DFT results

Compound  Symmetry  System  Functional  Remark  Result  experiment
SrPtSn  P4/nmm  -  BEEF-vdW  -  cell volume per atom 28.1 A^3/atom  SrPtSn (Pnma): volume 23.97 Å³/atom (diffraction)
La3AmO7  Cmcm  -  r2SCAN  -  ⟨q_Bader⟩(La) 2.15 e; ⟨q_Bader⟩(Am) 2.42 e; ⟨q_Bader⟩(O) -1.27 e  -
Cu2AlO3  Pmmn  -  r²SCAN+U+rVV10  -  cell volume per atom 10.7 A^3/atom  -
AgAuF  P3m1  -  r2SCAN  -  unscreened plasma energy of the conduction electrons 4.65 eV; lowest principal unscreened plasma frequency 2.27 eV; onset of interband transitions 1.44 eV; fraction of incident sunlight absorbed by an opaque specimen 55 %; daylight transmittance of a 10 nm film 54 %; width of the hyperbolic region 0.66 eV  -
K2Hg(SO4)2  R-3m  -  r2SCAN  -  computed bandgap energy 2.11 eV  -
W2RhPt  Pmm2  -  r2SCAN  -  real relative permittivity (n² − k²) at 633 nm 6.3; absorptive part ε2 of the complex permittivity for 633 nm light 25  -
MnH2P4O12  P2_1/c  -  r²SCAN+U  -  energy above hull (E_hull) 0.0 meV/atom; ρ_calc 2.77 g/cm^3  -
Mg2Sn2As3P  C2  Al on Sn's site, in the growth that favours it most  r²SCAN+rVV10 with HSE06 band edges  -  energy of formation for net charge 0 with the electron chemical potential at the VBM 1.43 eV; energy of formation for net charge -1 with the electron chemical potential at the VBM 1.47 eV  -
C6H14N4O6Zn  P-1  -  r²SCAN+rVV10 shifted to the HSE06 gap  -  threshold energy for direct absorption of 1 per micrometer 6.67 eV; computed E_onset − Eg 0.09 eV; threshold energy for direct absorption of 10 per micrometer 7.25 eV; linear absorption coefficient (direct transitions, 589 nm) 0.00 per μm; ideal solar cell efficiency for a 0.5 μm thick absorber with direct absorption only 0.0 %  -
lead zirconate titanate 50/50  R3m  interstitial molybdenum  r²SCAN with HSE06 band edges  further charges may be stable  number of unpaired electrons in the -1 charge state 1  -
GdSiO  C2/m  -2% uniaxial strain along [11-20]  HSE06  -  maximum site-projected spin moment 6.929 μB; E_strained − E_unstrained 3.910 meV/atom; uniaxial stress (+ tensile, − compressive) -3.529 GPa  -
Mg2CdSe3  Cc  selenium 3d core state, reference: 2H-NbSe2, in space group 194  r2SCAN  -  BE relative to the VBM 52.73 eV; chemical shift of the core level -0.37 eV; initial-state contribution to the core-level shift -1.44 eV; screening correction to the initial-state core-level shift 1.07 eV  -